[phonons alone in PBEsol, at 300 K] BiHgLi (F-43m, No. 216): mean free path of electrons at 300 K = 22.7 nm
[r²SCAN] Na2Mg5Cu4 (I4/mmm): density = 3.35 g/cm³, energy above competing phases = 78 meV/atom, states at Fermi level = 0.36 per eV per atom
[r²SCAN] Ga5Hg4In3S16 (I-4, No. 82): net moment = 0.00 μB per atom
[r2SCAN+rVV10] F6PbRa2 (I4/mmm, No. 139) (remark: without LO-TO splitting): top optical phonon = 328 cm⁻¹
[a calculation of effective masses (r2SCAN on HSE06's structure, without spin-orbit coupling)] CaCdO6Sn2 (Imm2, No. 44): mean hole mass = 2.75 mₑ, density-of-states mass of the electrons = 0.27 mₑ, electron mass in the lightest direction = 0.26 mₑ, electron mass in the heaviest direction = 0.30 mₑ, electrons' distance to the next band at their edge = 2.98 eV, density-of-states mass of the holes = 4.77 mₑ
[r²SCAN] La3Pt4Ge4 (Immm): computed band gap = 0.00 eV
[PBEsol] wurtzite CdS (P63mc, No. 186): shear modulus (Hill average) = 17.47 GPa, Young's modulus (Hill average) = 47.94 GPa, elastic constant C11 = 87.00 GPa, elastic constant C12 = 53.36 GPa, elastic constant C13 = 45.90 GPa [lab value: shear modulus 15 GPa (hexagonal, polycrystal, 293 K), Young's modulus 42 GPa (hexagonal, polycrystal, 293 K), C11 90.7 GPa, C12 52.08 GPa (B4 (α-ZnS type), 300 K), C13 46.2 GPa (hexagonal, single crystal, constant electric field)]
[LDA] Pd, under uniaxial strain of +2.4% in the [001] direction, other dimensions fixed: density of states within about 0.2 eV of the Fermi level = 2.183 states/eV per atom, mean Fermi velocity = 2.930 10⁵ m/s, Drude plasma energy (mean over directions) = 7.305 eV, Drude plasma energy (in the basal plane) = 7.297 eV, Drude plasma energy (along c) = 7.320 eV, resistivity times mean free path, ρλ (mean over directions) = 4.097 10⁻¹⁶ Ω m² [lab value: unstrained Pd (Fm-3m): plasma energy 5.5 eV, plasma energy 5.46 eV (Drude fit by eye to infrared optical constants), plasma energy 6.5 eV (crystalline, Drude range up to 0.16 eV, damping 0.16 eV, optical)]
[r2SCAN+rVV10] Br6PtSr (R-3m, No. 166): volume = 32.4 Å³ per atom
[r²SCAN] RhPtZn2 (Fm-3m): volume = 13.6 Å³ per atom
[r²SCAN] AsGeIr2Sr (I4mm, No. 107): volume = 20.0 Å³ per atom
[PBEsol+DMFT at 600 K with a fixed double counting] Co2TeSe (P-6m2), double counting: fixed, kelvin: 600: magnetic ions' share of the states at the poorer edge of the gap by DMFT, taken as 0 if there is no gap or a wide band sets it = 0.0 %
[HSEsol] CaMg7O40Te16 (P222, No. 16): computed least direct gap = 4.61 eV, computed band gap with spin-orbit coupling = 4.56 eV, density = 5.12 g/cm³, energy above competing phases = 8 meV/atom
[SCAN] ordered GaP0.5As0.5 (100) (C2/m, No. 12), film thickness 13.1 Å (remark: doubtful: it includes the strain energy of another functional's geometry): surface energy = 1.14 J/m²
[r2SCAN+U] Mn5O8Te (R-3m, No. 166): energy of formation = -1.81 eV per atom
[r²SCAN] Cu3Mg5Sb5 (Imm2, No. 44): density = 5.41 g/cm³, cohesive energy = 2.87 eV/atom, states at Fermi level = 0.307 per eV per atom